Calculated properties

According to r2SCAN+rVV10, rhombohedral CrHfNSe2 [R-3m, No. 166] (remark: the magnetic order is undecided) has a max. atomic moment of 2.91 μB, a magnetization of 0.40 T and an E(lowest non-FM order) − E(FM) of 0.0 meV per magnetic atom. According to r2SCAN, triclinic K9Ta10O30 [P-1, No. 2] has a max. atomic moment of 0.03 μB, a magnetization of 0.02 T and an abs(P(EF)) of 43 %. According to r2SCAN+rVV10, trigonal CoPtGa2Te6 [P-31m, No. 162] has a max. atomic moment of 2.00 μB, a magnetization of 0.00 T, an abs(P(EF)) of 0.00 % and an E(lowest non-FM order) − E(FM) of -67 meV per magnetic atom. According to PBEsol, tetragonal UNiAs2 [P4/nmm, No. 129] has a max. atomic moment of 1.49 μB, a magnetization of 0.00 T, an abs(P(EF)) of 0.00 % and an E(lowest non-FM order) − E(FM) of -34 meV per magnetic atom. At the r2SCAN level, Hf2Ti2C3 [R-3m] shows a max. atomic moment of 0.21 μB, a magnetization of 0.00 T, an abs(P(EF)) of 0.00 % and an E(lowest non-FM order) − E(FM) of -4 meV per magnetic atom. According to r2SCAN, trigonal Cr3C6Te4 [P-3m1, No. 164] (remark: the magnetic order is undecided) has a max. atomic moment of 3.76 μB, a magnetization of 0.46 T, an abs(P(EF)) of 89 % and an E(lowest non-FM order) − E(FM) of 0.0 meV per magnetic atom. At the r2SCAN level, monoclinic Mn13Pd7Ga [C2, No. 5] (remark: the magnetic order is undecided) shows a max. atomic moment of 3.97 μB, a magnetization of 0.14 T, an abs(P(EF)) of 0.00 % and an E(lowest non-FM order) − E(FM) of -282 meV per magnetic atom. According to r2SCAN, rhombohedral Mn3Co2 [R-3m, No. 166] has a max. atomic moment of 3.41 μB, a magnetization of 0.00 T, an abs(P(EF)) of 0.00 % and an E(lowest non-FM order) − E(FM) of -64 meV per magnetic atom. According to r2SCAN, Sr5Ti5O13 [P4/m] (remark: the magnetic order is undecided) has a max. atomic moment of 0.41 μB, a magnetization of 0.16 T, an abs(P(EF)) of 89 % and an E(lowest non-FM order) − E(FM) of 2 meV per magnetic atom. According to r2SCAN, cubic Ba3Fe4O12 [Im-3m, No. 229] has a max. atomic moment of 3.03 μB, a magnetization of 0.80 T, an abs(P(EF)) of 40 % and an E(lowest non-FM order) − E(FM) of 77 meV per magnetic atom. Experimentally, HfFe2 (Fd-3m) has a net moment of 1.12 μB/atom (at 4.2 K). At the r2SCAN level, C15 HfFe2 [Fd-3m, No. 227] shows a max. atomic moment of 2.46 μB, a magnetization of 0.99 T, an abs(P(EF)) of 5 % and an E(lowest non-FM order) − E(FM) of 174 meV per magnetic atom. At the r2SCAN+U level, tetragonal CuBe2CoO4 [I-4, No. 82] shows a max. atomic moment of 2.46 μB, a magnetization of 0.00 T and an E(lowest non-FM order) − E(FM) of -5 meV per magnetic atom. At the r2SCAN+rVV10 level, monoclinic Mn3In2Cl8 [C2/m, No. 12] shows a max. atomic moment of 4.42 μB, a magnetization of 0.00 T and an E(lowest non-FM order) − E(FM) of -3 meV per magnetic atom. At the r2SCAN level, tetragonal Fe2Si3 [P-4c2, No. 116] shows a max. atomic moment of 0.56 μB, a magnetization of 0.00 T and an E(lowest non-FM order) − E(FM) of -1.6 meV per magnetic atom. At the r2SCAN level, cubic Sc6Sn2O [Fm-3m, No. 225] shows a max. atomic moment of 0.34 μB, a magnetization of 0.29 T, an abs(P(EF)) of 24 % and an E(lowest non-FM order) − E(FM) of 11 meV per magnetic atom. According to r2SCAN+U, monoclinic Li4Ni3Sn3Nb2O16 [Cm, No. 8] has a max. atomic moment of 1.67 μB, a magnetization of 0.00 T and an E(lowest non-FM order) − E(FM) of -3 meV per magnetic atom. According to r2SCAN+rVV10, BaCaZn [P4/nmm] (remark: the magnetic order is undecided) has a max. atomic moment of 0.06 μB, a magnetization of 0.01 T, an abs(P(EF)) of 8 % and an E(lowest non-FM order) − E(FM) of 1 meV per magnetic atom. According to r2SCAN+U, Fe21O23 [P1] has a max. atomic moment of 3.94 μB, a magnetization of 0.00 T and an E(lowest non-FM order) − E(FM) of -45 meV per magnetic atom. According to r2SCAN, half-Heusler VNiSb has a max. atomic moment of 1.91 μB, a magnetization of 0.46 T, an abs(P(EF)) of 100 % and an E(lowest non-FM order) − E(FM) of 41 meV per magnetic atom. At the r2SCAN level, orthorhombic BaV2Sb2 [Pmm2, No. 25] shows a max. atomic moment of 1.87 μB, a magnetization of 0.00 T, an abs(P(EF)) of 3 % and an E(lowest non-FM order) − E(FM) of -23 meV per magnetic atom. At the r2SCAN level, Fe2Ir [Cmcm] shows a max. atomic moment of 3.21 μB, a magnetization of 2.09 T, an abs(P(EF)) of 31 % and an E(lowest non-FM order) − E(FM) of 76 meV per magnetic atom. At the r2SCAN level, triclinic VSiO(PO4)2 [P-1, No. 2] shows a max. atomic moment of 0.70 μB, a magnetization of 0.00 T and an E(lowest non-FM order) − E(FM) of -1 meV per magnetic atom. At the r2SCAN level, orthorhombic Lu3SiC [Cmcm, No. 63] (remark: the magnetic order is undecided) shows a max. atomic moment of 0.11 μB, a magnetization of 0.13 T and an abs(P(EF)) of 24 %. At the r2SCAN level, monoclinic LaCmAu2 [P2_1/m, No. 11] shows a max. atomic moment of 6.94 μB, a magnetization of 0.00 T, an abs(P(EF)) of 0.00 % and an E(lowest non-FM order) − E(FM) of -11 meV per magnetic atom. At the r2SCAN level, orthorhombic Sr2TiO3 [Immm, No. 71] shows a max. atomic moment of 0.25 μB, a magnetization of 0.00 T, an abs(P(EF)) of 0.00 % and an E(lowest non-FM order) − E(FM) of -17 meV per magnetic atom. At the r2SCAN level, ScCoPt5Sn [P4/mmm] shows a max. atomic moment of 1.91 μB, a magnetization of 0.00 T, an abs(P(EF)) of 0.00 % and an E(lowest non-FM order) − E(FM) of -31.9 meV per magnetic atom. According to r2SCAN, trigonal CuGa3O6 [P-31m, No. 162] has a max. atomic moment of 0.96 μB, a magnetization of 0.00 T and an E(lowest non-FM order) − E(FM) of -6 meV per magnetic atom. At the r2SCAN level, rhombohedral Nd6RuO12 [R-3, No. 148] (remark: 4f moments left out) shows a max. atomic moment of 1.10 μB, a magnetization of 0.08 T and an E(lowest non-FM order) − E(FM) of 1 meV per magnetic atom. At the r2SCAN+U level, orthorhombic MnTiO4 [Pmc2_1, No. 26] shows a max. atomic moment of 2.66 μB, a magnetization of 0.54 T and an E(lowest non-FM order) − E(FM) of 1 meV per magnetic atom. At the r2SCAN level, TiW [Fd-3m] shows a max. atomic moment of 0.66 μB, a magnetization of 0.30 T, an abs(P(EF)) of 23 % and an E(lowest non-FM order) − E(FM) of 7 meV per magnetic atom. According to r2SCAN, orthorhombic CrReB4 [Pmma, No. 51] has a max. atomic moment of 0.83 μB, a magnetization of 0.00 T, an abs(P(EF)) of 0.00 % and an E(lowest non-FM order) − E(FM) of -26 meV per magnetic atom. At the r2SCAN+U level, Fe6In7GaO21 [P63/m] shows a max. atomic moment of 3.88 μB, a magnetization of 0.00 T and an E(lowest non-FM order) − E(FM) of -169 meV per magnetic atom.